Simulation summary

HSE06 predicts that SrRaSTe (R3m, rhombohedral) has a cell volume per atom of 36.6 Å3/atom.
r2SCAN predicts that RbH2PO4 (I-42d) has a formation energy per atom of -1.95 eV atom⁻¹. In experiments on it, the formation enthalpy is -1569.7 kJ/mol (298 K).
MS2 gives L12 Pt$_3$Fe (Pm-3m, cubic) a formation energy per atom of -0.25 eV atom⁻¹. When Pt3Fe (Pm-3m) is measured, the formation enthalpy is -82.6 kJ/mol, or -0.214 eV per atom.
r²SCAN+rVV10 gives Sb8Se3 (R-3m) a shortest Sb–Se distance of 2.84 Å and a NN Sb–Sb separation of 2.88 Å.
r2SCAN gives Ca$_3$Tl$_2$O$_6$ (Pbam, orthorhombic) a C$_{44}$ of 29.6 GPa, a C$_{55}$ of 52.1 GPa and a C$_{66}$ of 51.8 GPa.
r2SCAN predicts that mullite-type Al$_2$Ga$_2$Bi$_2$O$_9$ has a r2SCAN band gap without spin-orbit coupling of 3.54 eV.
r²SCAN+rVV10 gives TaPd2 (Immm) (-1.5% biaxial strain in the (100) plane) a cell volume per atom of 15.2 Å3/atom. Experimentally, unstrained TaPd2 (Immm) has a volume of 15.36 Å³/atom (diffraction).
r2SCAN gives MnScGe$_2$ (Pbam, orthorhombic) a maximum local moment m$_{max}$ of 3.23 Bohr magnetons, a magnetization of 0.00 T, an absolute value of the spin polarization at E$_F$ of 0.00 % and a magnetic energy difference ΔE = E$_{other}$ − E$_{FM}$ (lowest-energy other order) of -31.7 meV per magnetic atom.